According to GGA-PBEsol, cubic Tl2O3 has a ΔEf of -0.73 eV/atom. In experiments on it, the formation enthalpy is -390 kJ/mol (298 K, Kubaschewski thermochemical tables).
At the AM05 level, Mn2Zn3Al3 in #47 (remark: doubtful: it includes the strain energy of another functional's geometry) shows a ΔEf of -0.17 eV/atom.
According to r²SCAN, LaPdGe in #194 has a ΔEf of -0.99 eV/atom.
At the AM05 level, MgLu2Ag in #225 shows a ΔEf of -0.12 eV/atom.
At the GGA-PBEsol level, VZnCd2Sn3 in C2/m (remark: not the ground state) shows a ΔEf of 0.21 eV/atom.
At the vdW-DF-cx level, GdPt in Pnma shows a ΔEf of -1.21 eV/atom. Measurements on it find a formation enthalpy of -218.6 kJ/mol, or -1.133 eV/atom (powder, direct synthesis calorimetry).
According to r²SCAN, Fe3Ir2Ni5 in #156 (remark: doubtful: it includes the strain energy of another functional's geometry) has a ΔEf of 0.08 eV/atom.
According to GGA-PBEsol, GeRhF6 in #148 has a ΔEf of -1.86 eV/atom.